Within DFT (r2SCAN), Ba2Mg5Sn3 (Ibam) is found to have an E above hull of 41 meV atom⁻¹, a cohesive energy of 2.70 eV atom⁻¹, a total DOS at the Fermi energy of 0.25 per eV per atom, a γ_bare of 5.8 mJ/(mol K²), a density of 4.20 g/cm3 and a formation energy with SOC of -0.461 eV atom⁻¹. Within PBEsol+DMFT, a (110) thin film of Zr₃Ti₂Zn (approximately 9 Å thick, with V on the outermost Ti sites) is found to have a Sommerfeld coefficient γ of 19.722 mJ/(mol K²). SrMgPt2Ga4 (Amm2) was studied in DFT (r2SCAN), where its E above hull equals 104 meV atom⁻¹, its cohesive energy equals 3.94 eV atom⁻¹, its total DOS at the Fermi energy equals 0.31 per eV per atom, its γ_bare equals 5.76 mJ/(mol K²), its density equals 8.59 g/cm3 and its formation energy with SOC equals -0.652 eV atom⁻¹. tetragonal BiIn₃Te₂ (I4/mmm) was studied in r2SCAN+rVV10, where its E above hull equals 30 meV atom⁻¹, its cohesive energy equals 2.86 eV atom⁻¹, its total DOS at the Fermi energy equals 0.33 per eV per atom, its γ_bare equals 4.74 mJ/(mol K²), its density equals 7.51 g/cm3 and its formation energy with SOC equals -0.273 eV atom⁻¹. Within DFT-PBEsol, rhombohedral NaSbN₂ (R3̄m) is found to have a linear thermal expansion coefficient parallel to the c axis at 300 K of 18.28 10⁻⁶/K and a third-law entropy at 298.15 K of 75.44 J/(mol K). orthorhombic YCr₂Mn₁₀ (Cmcm) was studied in DFT (r2SCAN), where its E above hull equals 82 meV atom⁻¹, its cohesive energy equals 3.29 eV atom⁻¹, its total DOS at the Fermi energy equals 0.66 per eV per atom, its γ_bare equals 20.3 mJ/(mol K²) and its density equals 5.87 g/cm3. Au5Sn was studied in DFT (r2SCAN), where its volume change vs. the unreacted elements equals -4.27 %, its Δ_fH equals -16.14 kJ/mol and its energy above competing phases equals 21.0 kJ/mol. Experimentally, MgSe (Fm-3m) has a bulk modulus of 62.8 GPa (powder, energy-dispersive X-ray diffraction under pressure). Experimentally, MgSe (phase not stated) has a density of 4.21 g/cm³. Experimentally, MgSe (rock salt, Fm-3m) has a heat capacity of 47.98 J/(mol K) (298 K). wurtzite MgSe (P63mc) was studied in r2SCAN+rVV10, where its average atomic volume at 300 K equals 26.24 Å^3/atom, its crystal density (300 K) equals 3.27 g/cm3, its static bulk modulus equals 51 GPa, its 0 K bulk modulus equals 50 GPa, its 300 K bulk modulus equals 50 GPa and its isobaric heat capacity at 300 K equals 46.0 J/(mol K). chalcopyrite CuBSe₂ was studied in DFT (r2SCAN), where its vib. entropy (50 K) equals 10.0 J/(mol K), its vib. entropy (100 K) equals 33.6 J/(mol K), its vib. entropy (200 K) equals 76.4 J/(mol K), its vib. entropy (298 K) equals 108.4 J/(mol K), its vib. entropy (600 K) equals 172.0 J/(mol K) and its vib. entropy (1000 K) equals 221.6 J/(mol K). orthorhombic Ba₂IrCuAl₄ (Amm2) was studied in DFT (r2SCAN), where its E above hull equals 6 meV atom⁻¹, its cohesive energy equals 4.18 eV atom⁻¹, its total DOS at the Fermi energy equals 0.54 per eV per atom, its γ_bare equals 10.16 mJ/(mol K²), its density equals 5.54 g/cm3 and its formation energy with SOC equals -0.492 eV atom⁻¹. Within DFT (r2SCAN), tetragonal HfZr₂Ga₉ (P4/mmm) is found to have an E above hull of 43 meV atom⁻¹, a cohesive energy of 4.05 eV atom⁻¹, a total DOS at the Fermi energy of 0.37 per eV per atom, a γ_bare of 10.6 mJ/(mol K²), a density of 8.04 g/cm3 and a formation energy with SOC of -0.441 eV atom⁻¹. orthorhombic BaAsF (Cmcm) was studied in r2SCAN+rVV10, where its heat capacity at 50 K and constant volume equals 27.6 J/(mol K), its heat capacity at 100 K and constant volume equals 51.3 J/(mol K), its heat capacity at 200 K and constant volume equals 66.9 J/(mol K), its heat capacity at 298 K and constant volume equals 71.1 J/(mol K), its heat capacity at 600 K and constant volume equals 73.8 J/(mol K) and its heat capacity at 1000 K and constant volume equals 74.4 J/(mol K). tetragonal Nb₃InBi (P4/nmm) was studied in PET-MAD, harmonic, on a structure that the potential relaxed and DFT didn't, where its first phononic band gap edge ratio from a machine-learned interatomic potential (upper/lower, 1 when there is no gap) equals 1, its E_ZP (ML potential) equals 24.3 meV atom⁻¹ and its vibrational entropy at 298 K from a machine-learning potential equals 196.0 J/(mol K). Measurements on NbB (Cmcm) find a Sommerfeld coefficient of 1.55 mJ/(mol K²). Within PBEsol+DMFT, CrB-type NbB is found to have a Sommerfeld coefficient γ of 1.266 mJ/(mol K²). Within DFT (r2SCAN), tetragonal Li₄RhIrGa₂ (P4̄m2) is found to have an E above hull of 0.0 meV atom⁻¹, a cohesive energy of 3.54 eV atom⁻¹, a total DOS at the Fermi energy of 0.29 per eV per atom, a γ_bare of 5.44 mJ/(mol K²), a density of 7.33 g/cm3 and a formation energy with SOC of -0.463 eV atom⁻¹. Within DFT (r2SCAN), tetragonal Mn₂FePd₅ (I4/mmm) is found to have an E above hull of 61 meV atom⁻¹, a cohesive energy of 4.26 eV atom⁻¹, a total DOS at the Fermi energy of 0.56 per eV per atom, a γ_bare of 10.56 mJ/(mol K²) and a density of 9.92 g/cm3.